crystal	symmetry	case	experiment	functional	remark	result
Pt1 Sn6 Sr2	Amm2, no. 38	-	-	r2SCAN	-	Pt 5d electron count per atom (filled states) 9.2; mean energy of the filled platinum 5d states measured from the Fermi level -3.49 eV; Sn 5s electron count per atom (filled states) 1.5; mean energy of the filled tin 5s states measured from the Fermi level -7.20 eV; Sn 5p electron count per atom (filled states) 2.8; mean energy of the filled tin 5p states measured from the Fermi level -2.53 eV
SrPd8P2	C2/m	-	-	r2SCAN	-	imaginary part of the interband dielectric function at 0.5 eV 65; imaginary part of the interband dielectric function at 0.75 eV 46; imaginary part of the interband dielectric function at 1 eV 37; imaginary part of the interband dielectric function at 1.25 eV 29; imaginary part of the interband dielectric function at 1.5 eV 24; imaginary part of the interband dielectric function at 2 eV 18
Al1 O6 Ru1 Sr2	Fm-3m, no. 225	-1% isotropic strain within the (001) plane	-	PBEsol	not the ground state	magnetization M 0.24 μ_B/atom
Mn2FeAs	Pmmm	-	-	r2SCAN	-	formation energy from the elements -0.15 eV per atom
BeZnGe2As4	I-42m	-	-	HSE06 + SOC	-	Seebeck tensor component Saa at room temperature without doping -249 uV/K; Seebeck tensor component Saa at 600 K without doping -185 uV/K; Seebeck tensor component Saa at 900 K without doping -138 uV/K; undoped thermopower at room temperature with ∇T along c -346 uV/K; undoped thermopower at 600 K with ∇T along c -187 uV/K; undoped thermopower at 900 K with ∇T along c -120 uV/K
Cu1 Ga1 S4 Zn2	I-42m, no. 121	electrons	-	HSE06 + SOC	-	maximum S²σ/τ at room temperature 1.8 ×10¹⁰ W/(m K² s); maximum S²σ/τ at 600 K 4.9 ×10¹⁰ W/(m K² s); maximum S²σ/τ at 900 K 8.8 ×10¹⁰ W/(m K² s)
NpOs2	Fd-3m	-	volume = 17.78 Å³/atom (diffraction)	PBEsol	-	atomic volume 17.2 A^3/atom
MgPt3O6	Cmmm	-	-	r2SCAN	-	electron DOS effective mass 3.9 m₀; Nc at room temperature 2e+20 cm^-3; energy separation between the two lowest conduction bands 0.04 eV; effective mass of a hole (m*h) 0.80 m₀; density-of-states mass md* for holes 4.4 m₀; effective density of states in the valence band at room temperature 2.3e+20 cm^-3
interface of Zn0.875Cd0.125Te with ZnTe on a (001) GaSb substrate	-	-	-	HSE06 + SOC	-	conduction band offset ΔEc (positive if lower in the first layer) 0.107 eV; valence band offset ΔEv (positive if lower in the second layer) 0.011 eV; theoretical energy gap of the first layer 1.841 eV; theoretical energy gap of the second layer 1.959 eV
In1 Ir2 Sr8	C2/m, no. 12	-	-	r2SCAN	-	Sr 4d PDOS at EF (states/eV/Sr atom) 0.59; Ir 5d PDOS at EF (states/eV/Ir atom) 0.23; In 5s PDOS at EF (states/eV/In atom) 0.023; In 5p PDOS at EF (states/eV/In atom) 1.29
Nb2 Sb1 Ti1	Ama2, no. 40	-	-	r2SCAN	-	mean Bader effective charge QB of Ti 1.01 e; mean Bader effective charge QB of Nb 0.16 e; mean Bader effective charge QB of Sb -1.34 e
TiRu3Be8	P3m1	-	-	r2SCAN	-	mean ε2 over 800–2500 nm (interband only, no Drude term) 38
Bi1 La1 Pd1	P6_3/mmc, no. 194	-	-	r²SCAN+rVV10	-	400–700 nm absorption cross section per volume of a sphere in water in the small-particle limit 13 μm²/μm³; 700–1350 nm absorption cross section per volume of a sphere in water in the small-particle limit 3.0 μm²/μm³
Br9 Cs3 Ge2	P3m1, no. 156	-	-	r²SCAN+rVV10	-	m* of holes parallel to the (001) plane 1.0 m₀; m*h,∥c 3.4 m₀
Ge3 Y5	P6_3/mcm, no. 193	dilute B dopant on a Ge site (BGe)	-	r2SCAN	-	dissolution enthalpy under solute-saturated conditions 0.99 eV; solute-induced volume change -11.1 Å³ per solute atom
As1 Hf1 Ni1	P-6m2, no. 187	-	-	r2SCAN	-	formation energy from the elements -0.84 eV per atom
Al1 Co1 Mg14 O16	P4/mmm, no. 123	-	-	r²SCAN+U shifted to the HSE06 gap	-	theoretical absorption threshold measured from the band-gap energy 3.17 eV; direct-transition absorption onset at α = 10 × 10⁴ cm⁻¹ 6.16 eV; direct absorption coefficient at 589 nm 0.00 per μm; ideal solar cell efficiency for a 0.5 μm thick absorber with direct absorption only 0.6 %
P41212 SiO2(101) on I4/mcm TlInTe2(100)	-	-	-	r²SCAN+rVV10 with HSE06 band edges	-	valence band offset ΔEv (positive if lower in the substrate) -3.96 eV; conduction band offset ΔEc (positive if lower in the substrate) 2.68 eV
F6 Sn1 Tl2	P-3m1, no. 164	-	-	r²SCAN+rVV10	-	shear modulus μ 14 GPa; E 38 GPa
Ta5VPt2	P-4m2	-	-	PBEsol+DMFT	-	maximum long-time d-shell magnetic moment in the paramagnetic phase 0.665 μ_B; max. instantaneous d moment 1.974 μ_B
Pm-3m KMgH3(110) covered by P4/mmm MnIr(110)	-	-	-	r²SCAN+rVV10	-	shortest interatomic distance across the interface 1.62 angstrom; interface dipole 1.48 eV
Cs2NpBr2Cl4	I4/mmm	-	-	r²SCAN+U	-	magnitude of ms(Np) with SOC 2.74 μ_B
ottemannite (Sn2S3)	Pnma, no. 62	-	-	HSE06	-	distance from S to its farthest first-shell neighbor 2.688 angstrom
Al3 Fe2 La1	Cmcm, no. 63	-	-	r2SCAN	-	resistivity × MFP, worst axis 41.4 ×10⁻¹⁶ Ω m²
BaCa3Se4	P4/mmm	-	-	PBEsol	-	Debye characteristic temperature from elastic data 285.1 K
Hf2 Ti1	Cmmm, no. 65	-	-	PBEsol	-	lowest zone-center optical phonon frequency (negative if imaginary) -48.92 cm⁻¹
RbMgMnCl6	C2	-	-	HSE06	-	maximum atom-resolved spin moment 3.853 μ_B
Al1 Mo4 W1	C2/m, no. 12	-	-	r2SCAN	-	formation energy from the elements -0.08 eV per atom
Ge1 Pd5 Ti6	Cmmm, no. 65	-	-	r2SCAN	-	ħω_p 2.88 eV; RMS Fermi velocity 2.59 ×10⁵ m/s; λ × ρ0 16.4 ×10⁻¹⁶ Ω m²; minimum unscreened plasma frequency 2.66 eV; maximum Drude plasma frequency 3.13 eV; ρ0λ along the best axis 13.6 ×10⁻¹⁶ Ω m²
Si4 Ti2 Y1	Immm, no. 71	-	-	r2SCAN	-	Y 4d electron count per atom (filled states) 2.5; mean energy of the filled yttrium 4d states measured from the Fermi level -3.30 eV; Ti 3d electron count per atom (filled states) 3.1; mean energy of the filled titanium 3d states measured from the Fermi level -2.02 eV; Si 3p electron count per atom (filled states) 3.0; mean energy of the filled silicon 3p states measured from the Fermi level -4.26 eV
Au1 Ca1 Ga2 Ir1	P4/nmm, no. 129	-	-	r2SCAN	-	resistivity × MFP, worst axis 22.8 ×10⁻¹⁶ Ω m²
hexagonal HgO	-	+3% isotropic strain within the (11-20) plane	-	rVV10	-	energy relative to the unstrained structure 5.861 meV/atom; average in-plane normal stress (+ tensile, − compressive) 1.841 GPa